{"compound": "Cs₄AgI₃", "space_group": "P4/mmm, No. 123", "method": "r2SCAN+rVV10", "calculated density [g/cm3]": 4.62, "ΔE vs. competing phases [meV/atom]": 42, "cohesive energy [eV per atom]": 2.63}
{"compound": "Y₃Ru₄Ge₁₃", "space_group": "Pm3̄n, No. 223", "system": "(210) surface, Ge (out of 3 Ge) termination above Ge and, on the other side, 2 Ge (out of 3 Ge) termination above Ge", "method": "r2SCAN", "mean specific surface energy [J m⁻²]": 1.14, "average isotropic surface stress (positive = tensile) [N/m]": 0.7}
{"compound": "Sr6Co2RuO12", "space_group": "C2/m", "method": "r2SCAN+U", "closest Co–O contact distance [angstrom]": 1.92, "closest Ru–O contact distance [angstrom]": 1.92, "closest Sr–O contact distance [angstrom]": 2.47}
{"compound": "AlB2-type MnB₂", "method": "r2SCAN", "largest site-resolved magnetic moment [Bohr magnetons]": 2.90, "magnetisation μ_0M [T]": 0.00, "magnitude of the spin polarisation P at the Fermi energy [%]": 0.00, "energy gain of the FM state over the most stable alternative spin configuration [meV per magnetic atom]": -212, "experiment": "ordered moment 2.6 μB (powder, for Mn, neutron diffraction), saturation moment per atom 0.0833 μB (AlB2 type, bulk magnetic measurements)"}
{"compound": "C8H4Cl2N2", "space_group": "C2/c", "system": "at 2 GPa", "method": "rVV10", "volume per atom [Å^3/atom]": 11, "experiment": "C8H4Cl2N2 (C2/c) at ambient pressure: volume 12.25 Å³/atom (120 K, diffraction)"}
{"compound": "Hf0.75Zr0.25SiO4", "space_group": "I41/amd", "system": "random alloy", "method": "HSE06", "computed electronic band gap E_g with SOC included [eV]": 6.68}
{"compound": "In3GaAsSb3", "space_group": "R3m", "method": "r2SCAN", "formation enthalpy [eV per atom]": -0.3}
{"compound": "RuSn₂", "space_group": "I4/mcm, No. 140", "method": "r2SCAN", "plasma energy ħω_p [eV]": 5.39, "v_F,rms [×10⁵ m/s]": 6.45, "ρλ [×10⁻¹⁶ Ω m²]": 11.4, "min. plasma freq. [eV]": 4.65, "maximum Drude plasma frequency [eV]": 5.73, "resistivity–mean free path product along the best axis [×10⁻¹⁶ Ω m²]": 10.5}
{"compound": "La₆OsCl₁₀", "space_group": "P1̄, No. 2", "method": "r2SCAN+rVV10", "stiffness matrix element C24 [GPa]": 0.9, "stiffness matrix element C25 [GPa]": -0.3, "stiffness matrix element C26 [GPa]": -4.7, "stiffness matrix element C34 [GPa]": -3.7, "stiffness matrix element C35 [GPa]": -3.8, "stiffness matrix element C36 [GPa]": 0.3}
{"compound": "TlFeOF2", "space_group": "P4/mmm", "method": "r2SCAN+U", "volume per atom [Å^3/atom]": 14}
{"compound": "KTcBr₅", "space_group": "P1̄, No. 2", "method": "r2SCAN+rVV10", "E_hull [meV/atom]": 54, "cohesive energy [eV per atom]": 3.11, "calculated density [g/cm3]": 4.27}
{"compound": "Sr3As4", "space_group": "Fdd2", "method": "GW (G₀W₀@r2SCAN)", "computed energy band gap [eV]": 1.3}
{"compound": "Li2PbCuF8", "space_group": "Cmmm", "method": "r2SCAN", "electron DOS effective mass [m_e]": 1.2, "N_C (300 K) [cm^-3]": 3.4e+19, "CB1–CB2 separation within the CBM spin channel [eV]": 0.48, "hole density-of-states effective mass [m_e]": 27, "effective valence band density of states (300 K) [cm^-3]": 3.6e+21, "spacing between the uppermost valence band and the next one of like spin [eV]": 0.73}
{"compound": "interface between Cu(001) and ZrO2-terminated BaZrO₃(001) (cubic perovskite type)", "method": "r2SCAN+rVV10", "remark": "this method failed a lab check: a work of adhesion's change between two substrates", "work of separation W_sep [J m⁻²]": 1.14, "effective work of adhesion min(W_sep, 2γ_metal) [J m⁻²]": 1.14, "wetting angle [°]": 116}
{"compound": "RbAlF₄", "space_group": "P4/mbm, No. 127", "system": "(101) surface, a half layer of F termination above a half layer of F, RbAl, 2 F, 2 F and RbAl, from the bulk band edges", "method": "r2SCAN", "surface electron affinity (EA) [eV]": 0.9}
{"compound": "Y₂GaS", "space_group": "R3̄m, No. 166", "method": "r2SCAN", "modulus of elasticity in shear [GPa]": 44.9, "Young modulus [GPa]": 113, "Poisson's ratio (μ)": 0.26, "calculated density [g/cm3]": 4.98, "bulk modulus [GPa]": 77.2, "elastic anisotropy (universal index)": 2.1}
{"compound": "BiCrHfO6", "space_group": "P42nm", "method": "r2SCAN + SOC", "orbital moment of Cr for c-axis magnetisation [Bohr magnetons]": -0.031, "orbital moment μ_L of Cr for spins parallel to the a axis [Bohr magnetons]": -0.035}
{"compound": "Ag₃FeV₂O₈", "space_group": "C2/c, No. 15", "method": "r2SCAN+U", "remark": "without LO-TO splitting", "ω_max(Γ) [cm⁻¹]": 879}
{"compound": "P-4m2 AlInAs2(100) [zincblende (110)] on P63/mmc SrCuAs(10-12)", "method": "r2SCAN+rVV10", "work of separation W_sep [J m⁻²]": 1.29, "shortest interfacial contact distance [angstrom]": 2.44, "interfacial dipole [eV]": 1.37}
{"compound": "NiMnIn2O6", "space_group": "P21/c", "method": "r2SCAN+U", "magnetic moment per atom [Bohr magnetons per atom]": 0.5}
{"compound": "K₂Rh₂GeO₆", "space_group": "C2/m, No. 12", "method": "r2SCAN shifted to the HSE06 gap", "long-wavelength index of refraction": 2.06, "ε_∞": 4.23, "index of refraction at 589 nm": 2.12, "long-wavelength birefringence": 0.246, "birefringence at 589 nm": 0.281, "Abbe value": 24}
{"compound": "Pd₃Mg", "space_group": "I4/mmm, No. 139", "method": "PBEsol", "average Fermi velocity [10⁵ m/s]": 2.752}
{"compound": "LaZnGe", "space_group": "Imma", "method": "PBEsol", "room-temperature resistivity [μΩ·cm]": 60}
{"compound": "Ba₃Nb₂O₇", "space_group": "I4/mmm, No. 139", "method": "r2SCAN", "vibrational Helmholtz free energy at 50 K [meV/atom]": 53, "vibrational Helmholtz free energy at 100 K [meV/atom]": 51, "vibrational Helmholtz free energy at 200 K [meV/atom]": 38, "vibrational Helmholtz free energy at 298 K [meV/atom]": 18, "vibrational Helmholtz free energy at 600 K [meV/atom]": -84, "vibrational Helmholtz free energy at 1000 K [meV/atom]": -277}